First-principles data

- barium titanium oxide (Ba$_{4}$Ti$_{3}$O$_{10}$) (space group Fmm2): DFT-r2SCAN highest phonon frequency 770 cm-1, highest longitudinal phonon frequency at gamma 676 cm-1, mean phonon frequency 303 cm-1, Debye temperature of the mean phonon frequency 581 K, widest phonon gap 24 cm-1, zero point energy 56.3 meV/atom
- Fe$_{3}$RbP$_{3}$O$_{8}$F$_{6}$ (space group C2/c): r²SCAN+U computed band gap 3.2 eV
- barium copper oxide (Ba$_{2}$Cu$_{3}$O$_{5}$) (space group Cmmm): DFT-r2SCAN magnetic moment 0.0 μB/atom
- intermetallic TbAgAl$_{2}$ (space group Cmcm): DFT-r2SCAN density 6.75 g/cm³, energy above competing phases 40 meV/atom, states at Fermi level 0.40 per eV per atom
- gallium selenide (GaSe), 2D sheet, bilayer, parallel stacking, Se above subsurface Se: r²SCAN+D4 ionization potential 5.6 eV
- rubidium sodium rhenium oxide (Rb$_{2}$Na$_{3}$ReO$_{6}$) (space group C2/m), point defect $\mathrm{H_{i}}$: r²SCAN with HSE06 band edges (remark: further charges may be stable) unpaired electrons (charge +1) 0.00, unpaired electrons (charge 0) 1
- intermetallic Mg$_{2}$PdAl(0001) surface (space group P6$_{3}$/mmc), slab thickness = 8.6 Å: DFT-r2SCAN work function 3.0 eV
- intermetallic GdIr$_{2}$ (space group Fd$\bar{3}$m): BEEF-vdW, with its ensemble's spread formation energy -0.8 eV/atom [measured: formation enthalpy -210 kJ/mol (powder, direct synthesis calorimetry)]
- hafnium cobalt boride (Hf$_{2}$Co$_{6}$B) (space group Fm$\bar{3}$m): DFT-r2SCAN shear modulus 99.6 GPa, Young's modulus 260 GPa, Poisson ratio 0.30, density 11.4 g/cm³, hydrostatic bulk modulus 222 GPa, universal anisotropy index 0.30
- amorphous Mo51Y20Zr17Al12: DFT-r2SCAN (remark: a learned potential made the glass) harmonic heat capacity (500 K) 0.286 J/(g K), harmonic heat capacity (600 K) 0.288 J/(g K)
- chromium zirconium oxide (CrZrO$_{4}$) (space group P2/c), absolute temperature 600 K: r²SCAN+U lattice thermal conductivity (a) 5.4 W/(m K), lattice thermal conductivity (b) 3.7 W/(m K), lattice thermal conductivity (c) 5.4 W/(m K)
- intermetallic NbTa$_{2}$Mo (space group F$\bar{4}$3m), at the lattice parameters of NbW$_{2}$Mo: DFT-HSE06 (remark: doubtful) mean Fermi velocity 7.160 10⁵ m/s
- PdCuAsSe$_{2}$ (space group P2$_{1}$/c): r²SCANh volume 22 Å³/atom
- Hg5CdS6 (space group P31m): DFT-HSE06 volume 26 Å³/atom
- BiAsO$_{4}$ (space group P2$_{1}$/c): DFT-r2SCAN electron Frohlich coupling 2.98, electron polaron binding 138 meV, electron polaron mass 1.3 m_e, hole Frohlich coupling 5.88, mean longitudinal polar phonon 45 meV
- scandium zirconium iron telluride (Sc$_{3}$Zr$_{3}$FeTe$_{2}$) (space group P$\bar{6}$2m): DFT-r2SCAN volume 22 Å³/atom
- Sr4CoSbO8 (space group Cmmm): r²SCAN+U field gradient Vzz (Co) 10.9 ×10²¹ V/m², field gradient's asymmetry (Co) 0.00, quadrupole coupling size (Co) 110 MHz, highest NQR line (Co) 23.6 MHz, field gradient Vzz (Sb) 0.24 ×10²¹ V/m², field gradient's asymmetry (Sb) 0.83
- intermetallic La$_{3}$Fe$_{2}$Sn$_{4}$ (space group C2/m): DFT-r2SCAN states at the Fermi level per eV per atom of its element (La 5d) 0.61, states at the Fermi level per eV per atom of its element (La 4f) 0.058, states at the Fermi level per eV per atom of its element (Fe 3d) 0.84, states at the Fermi level per eV per atom of its element (Sn 5s) 0.017, states at the Fermi level per eV per atom of its element (Sn 5p) 0.18
- titanium vanadium oxide (TiVO$_{3}$) (space group R$\bar{3}$), (01$\bar{1}$2) slab, O termination above O and TiV: r²SCAN+U tensile surface stress averaged over directions 0.0 N/m
- Al$_{2}$MnTeO$_{8}$ (space group Cmmm): r²SCAN+U rms displacement along one axis at 0 K (Mn) 0.033 Å, rms displacement along one axis at 0 K (Al) 0.043 Å, rms displacement along one axis at 0 K (Te) 0.026 Å, rms displacement along one axis at 0 K (O) 0.050 Å
- ordered ZnSe$_{0.5}$Te$_{0.5}$ (space group P3m1): DFT-PBEsol hole mass (harmonic mean over directions) 0.233 m_e, shear modulus (Hill average) 25.30 GPa, Young's modulus (Hill average) 65.96 GPa, elastic constant C11 91.36 GPa, elastic constant C12 41.32 GPa
- Tl$_{2}$P$_{2}$S$_{6}$ (space group Immm): DFT-r2SCAN bulk over shear modulus 1.73, longitudinal sound speed 2.56 km/s, transverse sound speed 1.46 km/s, mean sound speed 1.62 km/s, Debye temperature 164 K, minimum lattice thermal conductivity 0.35 W/(m K)
- BiInSn2Se5 (space group Cmc21): r²SCAN+rVV10 layer ionisation energy 5.39 eV, layer electron affinity 3.90 eV, layer thickness between outermost nuclei 12.88 Å, layer spacing in the crystal 9.23 Å, shortest contact between layers 3.43 Å
- α-Al$_{2}$O$_{3}$, point defect $\mathrm{Rh_{Al}}$, under the most favorable growth conditions for the defect: r²SCAN with HSE06 band edges (remark: further charges may be stable) formation energy with Fermi level at valence band top (charge -2) 12.73 eV, formation energy with Fermi level at valence band top (charge -3) 20.88 eV, formation energy with Fermi level at valence band top (charge -4) 28.34 eV